DFT results

NaBi2MnO6 in R3 by HSE06 -> calculated energy gap 1.3 eV
AuTeBr7 in P-1 by r²SCAN+rVV10 -> E_hull 12 meV per atom, cohesive energy 2.14 eV/atom, volumetric mass density 4.83 g/cm³, formation energy per atom including spin-orbit coupling -0.284 eV/atom
Ni2Ge3O8 (001) surface in C2/m by r²SCAN+U -> surface energy 0.6 J/m²
CsHg2Br in P21/m by r²SCAN+rVV10 -> electron effective mass 0.36 m0
ordered InP0.5As0.25Sb0.25 in P3m1 by optPBE-vdW -> volume 30 Å³/atom
CuTiF6 in I4/mmm by r²SCAN+U -> calculated Eg (direct) 2.99 eV
CaPb2UO6 (10-1) surface in P21/c, O termination above O by r2SCAN -> surface energy 0.6 J/m²
triple perovskite Ba3NiNb2O9 by r2SCAN -> maximum magnetic moment on an individual atom 1.68 μB, magnetisation μ0M 0.00 T, energetic preference for ferromagnetism over the lowest-lying alternative ordering -3 meV per magnetic atom; vs lab value: ordered moment 1.81 μB (for Ni, 2 K, neutron powder diffraction), saturation moment per atom 0.1467 μB (polycrystal, in a saturating field, 1.4 K, high-field DC magnetization)
CrV2O6 in P-1 by HSE06 -> calculated energy gap 2.5 eV
Ir2Cu3 (0001) surface in R-3m, slab: large by RPBE -> O adsorption energy (RPBE) 0.74 eV, E_ads of CO (RPBE) -0.60 eV, E_ads(O) − E_ads(CO) (RPBE) 1.33 eV
KV(HPO3)2 in Cmc21 by r²SCAN+U -> phonon free energy at 50 K 115 meV per atom, phonon free energy at 100 K 113 meV per atom, phonon free energy at 200 K 104 meV per atom, phonon free energy at 298 K 90 meV per atom, phonon free energy at 600 K 16 meV per atom, phonon free energy at 1000 K -130 meV per atom
amorphous Ta2O5 in contact with InSb by r2SCAN (remark: a learned potential made the glass; this method failed its lab check) -> ρ (insulator) 6.855 g/cm³, gate dielectric optical permittivity ε_opt 3.909
PtPd3P (100) surface in C2/m, t_film = 10.9 Å by HSE06 -> calculated energy gap 0.0 eV
PrH2 (111) contact on AlGaN2 (010) [wurtzite (10-10)] by r²SCAN+rVV10 with HSE06 band edges (remark: this method failed a lab check: a barrier's change between two metals on one substrate; 4f levels left out) -> Ec − EF at the interface 1.81 eV, EF − Ev at the interface 2.58 eV
Ti6Ga2N in P-3m1 by HSE06 -> volume 15 Å³/atom
Pd7Au in Fm-3m by PBEsol -> electronic DOS in a window of about ±0.4 eV centered on the Fermi energy 1.573 states/eV per atom, G_VRH 48.72 GPa, VRH Young's modulus 135.1 GPa, elastic stiffness coefficient c11 230.7 GPa, elastic stiffness coefficient c12 183.3 GPa, elastic stiffness coefficient c44 78.66 GPa
AgZn3(CO3)4 in C2 by r²SCAN and HSE06 (remark: signs depend on the cell's orientation) -> piezoelectric coefficient d14 -0.3 pC/N, piezoelectric coefficient d16 2.2 pC/N, piezoelectric coefficient d21 0.1 pC/N, piezoelectric coefficient d22 -0.8 pC/N, piezoelectric coefficient d23 2.0 pC/N, piezoelectric coefficient d25 -0.9 pC/N
LaGaSn in P3m1 by r2SCAN -> worst-axis resistivity scaling figure of merit ρ0 × λ 374 ×10⁻¹⁶ Ω m²
half-Heusler ZrNiSn in F-43m by r2SCAN -> volumetric mass density 7.81 g/cm³, decomposition energy (negative if stable) -204 meV per atom, cohesive energy 5.29 eV/atom; vs lab value: density 7.81 g/cm³ (MgAgAs type, X-ray density, X-ray powder diffraction)
TiNb4 in R-3m by PET-OMat-S (machine-learned potential) (remark: without LO-TO splitting) -> highest phonon wavenumber at q = 0 (without LO–TO splitting) 188 cm-1
CdZn2S3 in Cc, at 2 GPa by r2SCAN -> volume 21 Å³/atom
Zr8C5N3 in R-3m by r2SCAN -> mean on-site force constant Φii of Zr 248 N/m, mean on-site force constant Φii of C 213 N/m, mean on-site force constant Φii of N 167 N/m
CaPtSn (001) surface in Pnma, Ca termination above Pt by r2SCAN -> vertical relaxation of surface calcium (negative towards the centre of the slab) -0.13 Å
Mg4Ni5Bi4 in R3m by r2SCAN -> interband imaginary permittivity ε″ at 3 eV 14, interband imaginary permittivity ε″ at 5 eV 14